Computed values

[r2SCAN] CsRbSn₄ (F4̄3m, No. 216): solar absorption efficiency of a flat surface = 18 %, −ε1/ε2 at 555 nm = 2.15, reflectivity at 555 nm = 78 %, luminous transmittance in daylight (10 nm film) = 51 %, polarization contrast in reflectance at 555 nm = 0 points, intermediate principal plasma energy normalized to the largest = 1
[RPBE] TaRhTe₄(001) surface (Pmn2₁, No. 31): E_ads(O) from RPBE = 2.01 eV
[r2SCAN+rVV10] Na₄TiS₄ (I4̄2m, No. 121): atomic volume = 27 A^3/atom
[r2SCAN] Sr₄Sb₂O (I4mm, No. 107): ion-clamped dielectric constant = 7.17
[PBE+D3(BJ)] Zn₂SSe (P4̄m2, No. 115), (001)-plane biaxial strain: +3%: calculated E_gap = 1.5 eV
[PBEsol] β′-CuZn: elastic tensor component C44 = 100.3 GPa, Hill-averaged Poisson ratio = 0.375 [observed: C44 82.3 GPa (0 K, ultrasonic pulse-echo down to 4.2 K), Poisson's ratio 0.356 (298 K, adiabatic, Hill average of single-crystal elastic constants, ultrasonic)]
[PET-OMAD-S (machine-learned potential)] MgZnSe₂ (P3m1, No. 156): atomic volume = 24 A^3/atom
[PET-OMAD-S (machine-learned potential)] Heusler LiIrGa₂, under 3 GPa: GH = 35.42 GPa, isotropic Young's modulus in the Voigt–Reuss–Hill (VRH) scheme = 98.11 GPa, elastic tensor component C11 = 151.7 GPa, elastic tensor component C12 = 137.2 GPa, elastic tensor component C44 = 86.26 GPa, Hill-averaged Poisson ratio = 0.385
[r2SCAN+rVV10] LiCaN (Pnma): D_calc = 2.41 g/cc, energy relative to competing phases = -41 meV per atom, cohesive energy (E_coh) = 3.69 eV/atom
[r2SCAN] Mn₃ScN₃ (Cmcm, No. 63): E_f = -0.9 eV/atom
[r2SCAN+rVV10] Bi₂GeTe₄ (R3̄m, No. 166): D_calc = 7.31 g/cc, energy relative to competing phases = 22 meV per atom, cohesive energy (E_coh) = 2.93 eV/atom [observed: density 7.512 g/cm³ (trigonal, calculated from X-ray cell)]
[PBEsol] GeS₂ (I4̄2d, No. 122), lattice parameters set to GeSe₂ values: calculated E_gap = 2.4 eV [observed: unstrained GeS2 (amorphous): optical gap 3.15 eV]
[PET-OMAD-S (machine-learned potential)] WSi3C4 (P3m1) (remark: without LO-TO splitting): highest-frequency Γ mode without LO–TO splitting = 845 1/cm
[PBEsol] NaNCO (R3m, No. 160), (0001)-plane biaxial strain: -1.5%: lowest zone-centre optic mode frequency (negative when imaginary) = 120.7 1/cm
[r2SCAN] CuGeTeCl (P3m1, No. 156): magnetization M = 0.0 μB per atom
[rev-vdW-DF2] B2AsSb (P-4m2): calculated minimum direct band gap = 0.902 eV